Calculated properties

RbZn₂MnCl₈ (space group P1̄) by r²SCAN+U+rVV10 → total magnetic moment per atom 0.33 μB per atom
cubanite (CuFe₂S₃) (space group Pnma) by DFT-r2SCAN → total magnetic moment per atom 0.00 μB per atom
ZrTiNb (space group C2/m) by DFT-r2SCAN → total magnetic moment per atom 0.00 μB per atom
MgCoNi (space group Amm2) by DFT-r2SCAN → total magnetic moment per atom 0.66 μB per atom
Sr₁₅Sn(CN₂)₁₆ (space group R3m) by B3LYP → total magnetic moment per atom 0.00 μB per atom
ZnAlPS (space group R3m) by r²SCANh → total magnetic moment per atom 0.00 μB per atom
CoCrAs₂ (space group Pmn2₁) by PBEsol+SOC → total magnetic moment per atom 0.73 μB per atom
LaCuNb₂O₇Br (space group P4/mmm) by r²SCAN+U → total magnetic moment per atom 0.00 μB per atom
K₃OsS₄ (space group I4/mmm), with the lattice vectors of Rb₃OsS₄ by DFT-HSE06 → total magnetic moment per atom 0.13 μB per atom
V₄CoAuC₂ (space group P6̄m2) by DFT-r2SCAN → total magnetic moment per atom 0.00 μB per atom
TiSn₂As₄ (space group C2/m) by r²SCAN+rVV10 → total magnetic moment per atom 0.00 μB per atom
HgCrCl3 (space group R-3) by r²SCAN+U+rVV10 → total magnetic moment per atom 0.60 μB per atom
Np₂OBr₈ (space group Immm) by r²SCAN+rVV10 → total magnetic moment per atom 0.36 μB per atom
PtGeS (space group Pca2₁) by r²SCAN+D4 → total magnetic moment per atom 0.00 μB per atom
Hf₂RuAl₃ (space group P6₃/mmc) by DFT-PBEsol → total magnetic moment per atom 0.00 μB per atom
RuAsSe (space group P21/c) by DFT-r2SCAN → total magnetic moment per atom 0.00 μB per atom
PtCo₂ (space group Fd3̄m), FM configuration by DFT-PBEsol → total magnetic moment per atom 1.28 μB per atom
Cs₃Rh₂O₄ (space group Cmcm) by DFT-r2SCAN → total magnetic moment per atom 0.33 μB per atom
LiVWS₄ (space group Pmma) by r²SCAN+rVV10 → total magnetic moment per atom 0.00 μB per atom
Ni₈Pt₂Ge (space group C2/m) by DFT-r2SCAN → total magnetic moment per atom 0.45 μB per atom
CoNiZnAl (space group F-43m) by DFT-r2SCAN → total magnetic moment per atom 0.00 μB per atom
NaAgGa₂O₄ (space group I4̄) by DFT-r2SCAN → total magnetic moment per atom 0.00 μB per atom
CdCr2(P2O7)2 (space group P-1) by r²SCAN+U → total magnetic moment per atom 0.29 μB per atom
Fe₁₀Si₃Te₃ (space group P2₁/m) by DFT-r2SCAN (remark: the magnetic order is undecided) → total magnetic moment per atom 0.00 μB per atom
Rb₂PtCd (space group Cmcm) by DFT-r2SCAN → total magnetic moment per atom 0.00 μB per atom
RbCrGe2Cl8 (space group P-3) by r²SCAN+U+rVV10 → total magnetic moment per atom 0.25 μB per atom
La₃Fe₆Si₂Ge (space group C2/m) by DFT-HSE06 → total magnetic moment per atom 1.18 μB per atom
Bi₃CuGe₆O₁₈ (space group P1) by r²SCANh → total magnetic moment per atom 0.00 μB per atom
Heusler FeCo₂Ga by DFT-PBEsol → total magnetic moment per atom 1.25 μB per atom [expt.: saturation moment per atom = 1.292 μB]
Sr2MnCrO6 (space group Fm-3m) by r²SCAN+U → total magnetic moment per atom 0.10 μB per atom
Ru3OsSi4 (space group Im-3m) by DFT-r2SCAN → total magnetic moment per atom 0.00 μB per atom
Mn₂GeSe₄ (space group I4̄) by r²SCAN+rVV10 → total magnetic moment per atom 0.00 μB per atom